Simulation summary

DFT (r2SCAN) predicts that DyMn2 (Cmcm) has a total magnetic moment without the 4f contribution of 0.03 μB per formula unit, a μ₀M (excl. 4f moments) of 0.005 T and a percent spin polarization at the Fermi level excluding 4f moments of 15.
DFT (r2SCAN) gives the (101) face of ThCr2Si2-type SrPd₂Sb₂ (outermost layer half a layer of Sr, subsurface Pd) a specific surface energy of 0.7 J m-2.
DFT (PBEsol) predicts that CaZn₂SSe₂ (I-4m2, no. 119) has an enthalpy of formation of -1.0 eV/atom.
r2SCAN with HSE06 band edges gives a Mg_Sc center in strontium bismuth scandium oxide (Sr₂BiScO₆) (P2₁/c, no. 14) (remark: further charges may be stable) an emission linewidth at 300 K for electron capture by the 0 charge state of 0.59 eV.
DFT (r2SCAN) gives the (10-1) surface of LaSc3Te6 (P21/m) a specific surface energy of 0.5 J m-2.
r2SCAN shifted to the HSE06 gap predicts that silver gallium oxide (AgGaO₂) (I-42d, no. 122) has a calculated onset–gap separation (E_onset − E_gap) of 0.16 eV, an energy at which direct absorption first reaches 10 per micrometre of 3.82 eV, a coefficient of direct absorption for 589 nm light of 3.3 per μm and a theoretical maximum power conversion efficiency of a 0.5 μm thick solar cell from direct absorption of 23.6 %.
DFT (r2SCAN) gives sodium thallium zinc fluoride (NaTlZnF₆) (P-31c, no. 163) a closest Zn–F contact distance of 2.03 angstrom, a closest Tl–F contact distance of 2.18 angstrom and a closest Na–F contact distance of 2.33 angstrom.
r2SCAN+U predicts that titanium tungsten oxide (TiWO₄) (P2/m, no. 10) has a closest Ti–O contact distance of 1.93 angstrom and a closest W–O contact distance of 1.98 angstrom.
PET-MAD-S 1.6 (machine-learned potential) predicts that cesium thallium zirconium fluoride (CsTlZrF₆) (P312, no. 149) (remark: without LO-TO splitting) has a top zone-centre optical mode of 557 cm⁻¹.
DFT (r2SCAN) predicts that Ba2LuO5 (P2/c) has a volume of 17 Å³ per atom.
hybrid DFT (HSE06) gives Ga₅NAs₄ (R3m, no. 160) a calculated energy band gap of 0.0 eV.
DFT (PBEsol) predicts that strontium metatantalate (SrTa₂O₆) (P4/mmm, no. 123) ((001) plane strained biaxially by -1%) has a volume of 13 Å³ per atom. Measurements on unstrained SrTa2O6 (Pnma) find a volume of 13.12 Å³/atom (diffraction).